DFT results

Crystal, Symmetry, System, Theory, Remark, top zone-centre optical mode [cm^-1], lab value
Na2Pd3O4, Immm, +1% uniaxial strain along [001], MACE-MPA-0 (machine-learned potential), without LO-TO splitting, 519, -
Na₂CuAs, Cmcm, -, r²SCAN, without LO-TO splitting, 296, -
CdCO3, R-3c, on the lattice of ZnCO3, GGA-PBEsol, without LO-TO splitting, 1563, -
ordered Sn₀.₁₂₅Si₀.₈₇₅, Cm, "+1.6% biaxial strain in the (001) plane, other dimensions held", GGA-PBEsol, without LO-TO splitting, 481, -
WAlO₄, Cmmm, "-4.5% uniaxial strain along [001], other dimensions held", PET-OMat-S (machine-learned potential), doubtful: it relaxed to a cell whose proportions differ from the given one's by over 8%; without LO-TO splitting, 872, -
NbWSi, Pnma, -, HSE, without LO-TO splitting, 462, -
HfNiP, P-6m2, -, MACE-MPA-0 (machine-learned potential), without LO-TO splitting, 400, -
silica, I4₁/amd, -, GGA-PBEsol, without LO-TO splitting, 923, SiO2 (P42/mnm): highest zone-centre phonon 966.2 cm⁻¹ (Raman)
HfZrAsP, P-6m2, -, MACE-MPA-0 (machine-learned potential), without LO-TO splitting, 342, -
AuIn₅S₄Se₄, P-42m, -, PET-OMat-S (machine-learned potential), without LO-TO splitting, 301, -
MgAg₂SnTe₄, I-42m, -, r²SCAN, without LO-TO splitting, 248, -
Ga₃PSb₂, P3m1, -, HSE, without LO-TO splitting, 351, -
Cd3Zn3S2Se4, Cm, -, r²SCAN, without LO-TO splitting, 300, -
SrBe(CN₂)₂, I4/mcm, -, r2SCANh, without LO-TO splitting, 2132, -
TaMoAsP, Imm2, -, GGA-PBEsol, without LO-TO splitting, 403, -
Sr₂CuInO₃Se, P4/nmm, on the lattice of Sr2CuInO3S, r²SCAN, without LO-TO splitting, 663, -
CS2, P42/mnm, at 4 GPa, r2SCAN+D3(BJ), without LO-TO splitting, 1546, CS2 (Cmce) at ambient pressure: highest zone-centre phonon 1530 cm⁻¹ (ATR infrared)
Co₂NbSi₂, I4/mmm, +2.4% biaxial strain in the (100) plane, HSE, without LO-TO splitting, 523, -
MgRhPtAl, F-43m, -, GGA-PBEsol, without LO-TO splitting, 341, -
LaPd2Au, R-3m, -, PET-OMAD-S (machine-learned potential), without LO-TO splitting, 169, -
RbScCr₂O₈, P-3m1, -, r²SCAN, has imaginary modes; without LO-TO splitting, 1039, -
CaMn₂Sn₂, I4/mmm, on the lattice of BaMn2Sn2, GGA-PBEsol, without LO-TO splitting, 199, -
NiCu, Pm-3m, -, HSE, without LO-TO splitting, 263, -
SnSi5, R32, -, GGA-PBEsol, without LO-TO splitting, 484, -